- BaBi2Nb2O9 in I4/mmm, (110) surface, ending in half a plane of O over BaBi2Nb2O3, from the bulk band edges: r2SCAN surface ionization potential 6.5 eV
- Bi2O6Sr in P-31m, chromium-on-bismuth substitution (Cr_{Bi}): HSE06 (+1/0) CTL above the VBM 0.93 eV, (+1/0) CTL below the CBM 1.84 eV, (0/−1) CTL above the VBM 2.15 eV, (0/−1) CTL below the CBM 0.62 eV
- PPdSr in P-6m2, neutral hydrogen interstitial defect (H_{i}), 24-atom supercell: PBEsol (remark: doubtful) density of states within about 0.4 eV of the Fermi energy 0.384 states/eV per atom
- cubic SrZrO3(100)/TiO2(100) [P42/mnm] interface: r2SCAN+rVV10 with HSE06 band edges valence band offset ΔE_v (positive if lower in TiO2) -0.558 eV, conduction band offset ΔE_c (positive if lower in TiO2) 0.916 eV
- NbO6RbSrTi in Cm: r2SCAN calculated band gap 2.1 eV
- CrO6ScV2 in P1: r2SCAN+U and HSE06 static relative permittivity 15
- CoGa3Y2 in Cm: r2SCAN density of states at the Fermi level 0.44 per eV per atom
- AuBiOSe in P21: r2SCAN effective mass of electrons along the crystallographic b axis 0.29 m₀, electron effective mass at 2° from the a axis 0.52 m₀, effective electron mass at 2° to the ab-plane normal 6.2 m₀
- Ni2Pd3Ti in Cmmm: r2SCAN on-site magnetic moment m_Ti -0.14 Bohr magnetons, on-site magnetic moment m_Ni 0.51 Bohr magnetons
- C8H16N2O8S2 in P-1: r2SCAN+rVV10 energy above the convex hull 130 meV atom⁻¹, crystal binding energy relative to isolated atoms 4.43 eV per atom, density 1.74 g/cm3
- B2CLuNi2 in I4/mmm: linear response in r2SCAN electron-phonon coupling constant λ 1.15; vs expt.: electron–phonon coupling constant 1.14 (single crystal, by McMillan's formula, from Tc and the Debye temperature)
- CaMg3O12Si4 in C2, holes: r2SCAN+SOC Seebeck coefficient α for a doping density of 1e+18/cm³ at 300 K 755 μV/K, Seebeck coefficient α for a doping density of 1e+19/cm³ at 300 K 557 μV/K, Seebeck coefficient α for a doping density of 1e+20/cm³ at 300 K 359 μV/K, Seebeck coefficient α for a doping density of 1e+21/cm³ at 300 K 164 μV/K
- SiS1.5Se0.5 in Ibam, random alloy: HSE06 bandgap calculated with spin–orbit coupling (SOC) 3.43 eV, calculated direct gap E_g^dir 3.75 eV, calculated band-gap bowing 0.72 eV
- B20Th3Y5 in P1: r2SCAN ΔE_f -0.6 eV per atom
- B3 BeS: r2SCAN powder SHG coefficient 2.26 pm/V, maximum second-order NLO coefficient d for co-polarized fundamental and SH waves 3.09 pm/V, n 2.222, Miller δ 0.037 pm/V
- H2NiO2 in C2/m: SCAN magnetic moment per atom 0.0 Bohr magnetons per atom
- TiCd in P4/nmm: r2SCAN CIE L* 81, a* value -5, color parameter b* 5, CIELAB chroma 7
- Cu2GaSr in Pmmn: r2SCAN ρ × λ (worst axis) 63.4 ×10⁻¹⁶ Ω m²
- AlAsGaP in R3m, (11-20)-oriented surface, top layer AlAsGaP, then AlAsGaP, from the bulk band edges: r2SCAN surface EA 3.8 eV
- AsCaMgPSr in Cmc21: HSE06 calculated direct gap E_g^dir 1.92 eV, bandgap calculated with spin–orbit coupling (SOC) 1.58 eV
- Bi3Pb4 in R-3: r2SCAN+rVV10 mean atomic volume 32 Å^3/atom
- Pd5VZn4 in P4/mmm: r2SCAN plasma energy 3.74 eV, square root of the mean-square Fermi velocity 4.95 ×10⁵ m/s, ρλ 18.7 ×10⁻¹⁶ Ω m², lowest Drude plasma frequency 3.36 eV, maximum Drude plasma frequency 3.92 eV, figure of merit ρλ along the optimal transport axis 16.9 ×10⁻¹⁶ Ω m²
- F2Mg5O8Si2 in P21/c, holes: HSE06+SOC Seebeck coefficient α for a doping density of 1e+18/cm³ at 900 K 794 μV/K, Seebeck coefficient α for a doping density of 1e+19/cm³ at 900 K 595 μV/K, Seebeck coefficient α for a doping density of 1e+20/cm³ at 900 K 397 μV/K, Seebeck coefficient α for a doping density of 1e+21/cm³ at 900 K 199 μV/K
- Na2S4SbTm in P2/m: r2SCAN (remark: 4f levels left out) energy above the convex hull 29 meV atom⁻¹, density 4.31 g/cm3, formation energy with SOC -1.446 eV per atom